## cubic Ba3Rh4Sn4 in I-43m
r²SCAN results
volume: 25.6 Å^3/atom

## trigonal Li2IrCuH6 in P-3m1
r²SCAN results
volume: 9.7 Å^3/atom

## PbxFe1−xS (x = 0.875) in Fm-3m, randomly substituted solid solution
r2SCAN+rVV10 results
volume: 25.5 Å^3/atom

## tetragonal Zr5Ni2Sb in I4/mcm
r²SCAN results
volume: 20.0 Å^3/atom

## tetragonal HgAs2 in I4_122
r2SCAN+rVV10 results
volume: 25.3 Å^3/atom

## monoclinic Pt3HfO8 in P2/m
HSE results
volume: 11.2 Å^3/atom

## monoclinic Cs2RbK3H6 in C2/m
r2SCAN+rVV10 results
volume: 25.7 Å^3/atom

## hexagonal CoAl3 in P6_3/mmc
HSE12s results
volume: 13.5 Å^3/atom

## In2SSe2 in Cc
r²SCAN results
volume: 29.2 Å^3/atom

## cubic LiTiPdAl in F-43m
PET-OMAD-S (machine-learned potential) results
volume: 14.2 Å^3/atom

## Y2CoNiSe6 in R-3
GGA-PBEsol results
volume: 19.0 Å^3/atom

## tetragonal triuranium silicide in I4/mcm
vdW-DF2 results
volume: 22.0 Å^3/atom
experimental value: volume 19.77 Å³/atom (diffraction)

## Ca2Y2Zn3 in R-3m
r²SCAN results
volume: 26.1 Å^3/atom

## rhombohedral BaB2SiO6 in R-3
r²SCAN results
volume: 11.0 Å^3/atom

## orthorhombic ZnPt2In in Pmm2
LDA results
volume: 15.5 Å^3/atom

## orthorhombic In4AsSb3 in Pmm2
optB88-vdW results
volume: 34.5 Å^3/atom